{"formula": "rock-salt TiN", "sg": "#225", "xc": "DFT (PBEsol)", "linear CTE α_avg (300 K) [×10⁻⁶ K⁻¹]": 6.527, "thermodynamic Grüneisen parameter γth at 300 K": 1.784, "Cp (300 K) [J/(mol K)]": 37.28, "298.15 K entropy [J/(mol K)]": 29.40, "experiment": "linear thermal expansion coefficient 9.35 10⁻⁶/K (δ, 293 to 1273 K), heat capacity 36.2 J/(mol K), standard entropy 30.24 J/(mol K) (osbornite, 298 K)"}
{"formula": "zinc-blende AlSb", "case": "at 4 GPa", "xc": "PET-OMAD-S (machine-learned potential)", "linear CTE α_avg (300 K) [×10⁻⁶ K⁻¹]": -0.627, "thermodynamic Grüneisen parameter γth at 300 K": -0.093, "Cp (300 K) [J/(mol K)]": 44.80, "298.15 K entropy [J/(mol K)]": 64.94, "experiment": "AlSb (F-43m) at ambient pressure: linear thermal expansion coefficient 4.88 10⁻⁶/K (300 K), Grüneisen parameter 0.6 (high-temperature value, thermal expansion), standard entropy 15.53 cal/(mol K) (298 K); AlSb (sphalerite, F-43m) at ambient pressure: heat capacity 45.68 J/(mol K) (273.2 K, calorimetry)"}
{"formula": "cubic LuH₂", "xc": "DFT (PBEsol)", "linear CTE α_avg (300 K) [×10⁻⁶ K⁻¹]": 5.714, "thermodynamic Grüneisen parameter γth at 300 K": 0.967, "Cp (300 K) [J/(mol K)]": 32.31, "298.15 K entropy [J/(mol K)]": 43.83}
{"formula": "GaSn₈Ge", "sg": "#1", "xc": "PBEsol, quasi-harmonic to first order, at constant pressure, with the electrons' part, if any", "isobaric heat capacity Cp at 300 K (PBEsol) [J/(mol K)]": 243}
{"formula": "ordered In₀.₅Ga₀.₅N", "sg": "#160", "xc": "PET-OMAD-S (machine-learned potential)", "lowest optical-branch frequency at the BZ center (negative for an imaginary mode) [cm⁻¹]": 101.3, "linear CTE α_avg (300 K) [×10⁻⁶ K⁻¹]": 4.567, "linear thermal expansion coefficient perpendicular to the c axis at 300 K [×10⁻⁶ K⁻¹]": 4.969, "linear expansion coefficient α∥c at 300 K [×10⁻⁶ K⁻¹]": 3.764, "thermodynamic Grüneisen parameter γth at 300 K": 0.866, "Cp (300 K) [J/(mol K)]": 38.00}
{"formula": "NaAlF₄", "sg": "#11", "xc": "a learned potential, harmonic, on a structure that the potential relaxed and DFT didn't", "zero-point energy from a machine-learned potential [meV atom⁻¹]": 61.7, "vibrational contribution to the entropy at T = 298 K (ML potential) [J/(mol K)]": 126.0}
{"formula": "L12 TiIr3", "sg": "Pm-3m", "xc": "PET-OMAD-S (machine-learned potential)", "lowest optical-branch frequency at the BZ center (negative for an imaginary mode) [cm⁻¹]": 131.0, "linear CTE α_avg (300 K) [×10⁻⁶ K⁻¹]": 7.778, "thermodynamic Grüneisen parameter γth at 300 K": 2.470, "Cp (300 K) [J/(mol K)]": 96.12, "298.15 K entropy [J/(mol K)]": 131.88}
{"formula": "Ca₂SbI", "sg": "#166", "xc": "r²SCAN+rVV10, harmonic", "harmonic vibrational entropy at 298 K from r2SCAN [J/(mol K)]": 172.4, "min. cell-doubling phonon freq. (r2SCAN, imaginary as negative) [cm⁻¹]": 37, "maximum Γ-point phonon frequency ω_max (r²SCAN, no non-analytic term correction) [cm⁻¹]": 210, "mean vibrational frequency from the r²SCAN functional [cm⁻¹]": 118, "zero-point energy (r2SCAN) [meV atom⁻¹]": 21.9, "first phonon band gap edge ratio from r2SCAN (upper/lower, 1 when there is no gap)": 1.47}
{"formula": "WC-type VN", "sg": "P-6m2", "xc": "PBEsol, harmonic", "ratio of upper to lower edge frequency of the lowest phonon band gap (PBEsol, 1 if no gap)": 1, "phonon zero-point energy (ZPE) with the PBEsol functional [meV atom⁻¹]": 89.9, "vibrational contribution to the entropy at T = 298 K from DFT-PBEsol [J/(mol K)]": 20.6, "experiment": "VN (Fm-3m): standard entropy 37.28 J/(mol K) (298 K)"}
{"formula": "skutterudite BaPt₄Ge₁₂", "xc": "a learned potential, quasi-harmonic to first order, at constant pressure, on a structure that the potential relaxed and DFT didn't", "constant-pressure heat capacity at 300 K from a machine-learning potential [J/(mol K)]": 411}
{"formula": "PdH", "sg": "#156", "case": "element: H", "xc": "a learned potential, harmonic, at constant volume, on a structure that the potential relaxed and DFT didn't", "harmonic heat capacity at 298 K by a learned potential [J/(mol K)]": 34.6}
{"formula": "Y₂ScIr", "sg": "#62", "xc": "a learned potential, quasi-harmonic to first order, at constant pressure, on a structure that the potential relaxed and DFT didn't", "constant-pressure heat capacity at 300 K from a machine-learning potential [J/(mol K)]": 97.2}
{"formula": "Cs₂GeI₃Cl", "sg": "#36", "xc": "a learned potential, harmonic, at constant volume, on a structure that the potential relaxed and DFT didn't", "harmonic heat capacity at 298 K by a learned potential [J/(mol K)]": 171.5}
{"formula": "ScBO₃", "sg": "#167", "xc": "a learned potential, harmonic, at constant volume, on a structure that the potential relaxed and DFT didn't", "harmonic heat capacity at 298 K by a learned potential [J/(mol K)]": 76.5}
{"formula": "Li2CdBr4", "sg": "Pmn21", "xc": "r²SCAN+rVV10, harmonic, at constant volume", "CV(298 K) from r2SCAN harmonic phonons [J/(mol K)]": 163.1}
{"formula": "KMg₂Cd₂As₃", "sg": "#166", "case": "element: K", "xc": "PET-MAD, harmonic (on a structure that the potential relaxed and DFT didn't)", "upper-to-lower edge frequency ratio of the lowest phonon band gap (machine-learning potential, 1 if no gap)": 1.06, "zero-point energy from a machine-learned potential [meV atom⁻¹]": 27.3, "vibrational contribution to the entropy at T = 298 K (ML potential) [J/(mol K)]": 300.8, "harmonic heat capacity at 298 K by a learned potential [J/(mol K)]": 189.6, "K phonon band center (MLIP) [cm⁻¹]": 113, "MLIP-predicted per-axis RMS thermal displacement of K atoms at 298 K [Å]": 0.135}
{"formula": "LiHgCd₂", "sg": "#63", "xc": "PET-OMAD, quasi-harmonic to first order, at constant pressure (on a structure that the potential relaxed and DFT didn't)", "constant-pressure heat capacity at 300 K from a machine-learning potential [J/(mol K)]": 104.4}
{"formula": "K", "sg": "#229", "xc": "DFT (PBEsol)", "remark": "doubtful", "linear CTE α_avg (300 K) [×10⁻⁶ K⁻¹]": 62.98, "thermodynamic Grüneisen parameter γth at 300 K": 1.191, "Cp (300 K) [J/(mol K)]": 27.05, "298.15 K entropy [J/(mol K)]": 62.08, "experiment": "linear thermal expansion coefficient 83.3 10⁻⁶/K (bcc, 273 to 323 K), Grüneisen parameter 1.34 (bcc), heat capacity 29.58 J/(mol K) (bcc, 298 K), standard entropy 64.18 J/(mol K) (298.15 K)"}
{"formula": "CdS", "sg": "P63mc", "xc": "PET-OMAD-S (machine-learned potential)", "lowest optical-branch frequency at the BZ center (negative for an imaginary mode) [cm⁻¹]": 32.40, "linear CTE α_avg (300 K) [×10⁻⁶ K⁻¹]": 2.806, "linear thermal expansion coefficient perpendicular to the c axis at 300 K [×10⁻⁶ K⁻¹]": 2.064, "linear expansion coefficient α∥c at 300 K [×10⁻⁶ K⁻¹]": 4.290, "thermodynamic Grüneisen parameter γth at 300 K": 0.326, "Cp (300 K) [J/(mol K)]": 46.40, "experiment": "CdS (greenockite, P63mc): linear thermal expansion coefficient 4 10⁻⁶/K (along c); CdS (wurtzite, P63mc): linear thermal expansion coefficient 4 10⁻⁶/K, linear thermal expansion coefficient 4 10⁻⁶/K (in the basal plane, 300 K), Grüneisen parameter -0.8 (low-temperature limit, from thermal expansion), heat capacity 48.6 J/(mol K) (single crystal, 298 K)"}
{"formula": "Ca4BiTe2I", "sg": "Cmmm", "xc": "a learned potential, harmonic, on a structure that the potential relaxed and DFT didn't", "upper-to-lower edge frequency ratio of the lowest phonon band gap (machine-learning potential, 1 if no gap)": 1.19, "zero-point energy from a machine-learned potential [meV atom⁻¹]": 21.7, "vibrational contribution to the entropy at T = 298 K (ML potential) [J/(mol K)]": 342.4}
{"formula": "BeCN₂", "sg": "#36", "xc": "r²SCAN, harmonic, at constant volume", "CV(298 K) from r2SCAN harmonic phonons [J/(mol K)]": 42.8}
{"formula": "B2 PdMg", "xc": "DFT (PBEsol)", "linear CTE α_avg (300 K) [×10⁻⁶ K⁻¹]": 14.86, "thermodynamic Grüneisen parameter γth at 300 K": 1.892, "Cp (300 K) [J/(mol K)]": 47.94, "298.15 K entropy [J/(mol K)]": 64.46}
{"formula": "orthorhombic PdSi", "xc": "DFT (PBEsol)", "lowest optical-branch frequency at the BZ center (negative for an imaginary mode) [cm⁻¹]": 95.80, "linear CTE α_avg (300 K) [×10⁻⁶ K⁻¹]": 8.828, "thermodynamic Grüneisen parameter γth at 300 K": 1.741, "Cp (300 K) [J/(mol K)]": 46.16, "298.15 K entropy [J/(mol K)]": 57.42, "experiment": "linear thermal expansion coefficient 16 10⁻⁶/K"}
{"formula": "Li₄BaSb₂", "sg": "#166", "xc": "PBEsol, harmonic", "vibrational contribution to the entropy at T = 298 K from DFT-PBEsol [J/(mol K)]": 226.8, "lowest phonon frequency at cell-doubling q-points (PBEsol, negative if imaginary) [cm⁻¹]": 31, "PBEsol maximum zone-center phonon frequency without the nonanalytic term [cm⁻¹]": 373, "⟨ωph⟩ from PBEsol [cm⁻¹]": 201, "phonon zero-point energy (ZPE) with the PBEsol functional [meV atom⁻¹]": 37.4, "ratio of upper to lower edge frequency of the lowest phonon band gap (PBEsol, 1 if no gap)": 1.21}
{"formula": "SrMg2As2", "sg": "P-3m1", "xc": "PET-OMAD-S (machine-learned potential)", "lowest optical-branch frequency at the BZ center (negative for an imaginary mode) [cm⁻¹]": 108.3, "linear CTE α_avg (300 K) [×10⁻⁶ K⁻¹]": 15.43, "linear thermal expansion coefficient perpendicular to the c axis at 300 K [×10⁻⁶ K⁻¹]": 11.61, "linear expansion coefficient α∥c at 300 K [×10⁻⁶ K⁻¹]": 23.06, "thermodynamic Grüneisen parameter γth at 300 K": 1.389, "Cp (300 K) [J/(mol K)]": 119.35}
{"formula": "PbF2", "sg": "Fm-3m", "xc": "DFT (PBEsol)", "lowest optical-branch frequency at the BZ center (negative for an imaginary mode) [cm⁻¹]": 109.3, "linear CTE α_avg (300 K) [×10⁻⁶ K⁻¹]": 27.17, "Cp (300 K) [J/(mol K)]": 75.60, "298.15 K entropy [J/(mol K)]": 111.75, "experiment": "linear thermal expansion coefficient 25.4 10⁻⁶/K (295 K, X-ray diffraction), heat capacity 74.28 J/(mol K) (fluorite, 300 K), standard entropy 114.4 J/(mol K) (beta, 298.15 K)"}
{"formula": "ordered Ga₀.₅Al₀.₅N", "sg": "#166", "xc": "PET-OMAD-S (machine-learned potential)", "298.15 K entropy [J/(mol K)]": 29.68}
{"formula": "hexagonal HfB₂", "case": "at 10 GPa", "xc": "DFT-LDA", "298.15 K entropy [J/(mol K)]": 38.94, "experiment": "HfB2 (P6/mmm) at ambient pressure: standard entropy 10.2 cal/(mol K) (298 K)"}
{"formula": "Li2AuSn", "sg": "F-43m", "xc": "DFT (PBEsol)", "lowest optical-branch frequency at the BZ center (negative for an imaginary mode) [cm⁻¹]": 116.3, "linear CTE α_avg (300 K) [×10⁻⁶ K⁻¹]": 20.25, "thermodynamic Grüneisen parameter γth at 300 K": 1.756, "Cp (300 K) [J/(mol K)]": 94.48, "298.15 K entropy [J/(mol K)]": 135.68}
{"formula": "L12 PtAu3", "sg": "Pm-3m", "xc": "PET-OMAD-S (machine-learned potential)", "linear CTE α_avg (300 K) [×10⁻⁶ K⁻¹]": 12.96, "thermodynamic Grüneisen parameter γth at 300 K": 2.942, "Cp (300 K) [J/(mol K)]": 100.96, "298.15 K entropy [J/(mol K)]": 179.52}
{"formula": "LaPt", "sg": "#225", "xc": "PBEsol, quasi-harmonic to first order, at constant pressure, with the electrons' part, if any", "isobaric heat capacity Cp at 300 K (PBEsol) [J/(mol K)]": 50.4}
{"formula": "rock-salt SrO", "sg": "#225", "case": "at 12 GPa", "xc": "DFT (PBEsol)", "linear CTE α_avg (300 K) [×10⁻⁶ K⁻¹]": 6.826, "thermodynamic Grüneisen parameter γth at 300 K": 1.268, "Cp (300 K) [J/(mol K)]": 43.72, "298.15 K entropy [J/(mol K)]": 48.38, "experiment": "SrO (B1, Fm-3m) at ambient pressure: heat capacity 45.4 J/(mol K) (298 K); SrO (NaCl structure, Fm-3m) at ambient pressure: Grüneisen parameter 1.68 (from thermal data); SrO (NaCl type, Fm-3m) at ambient pressure: linear thermal expansion coefficient 13.7 10⁻⁶/K (273 to 573 K); SrO (cubic, Fm-3m) at ambient pressure: standard entropy 55.5 J/(mol K) (298 K)"}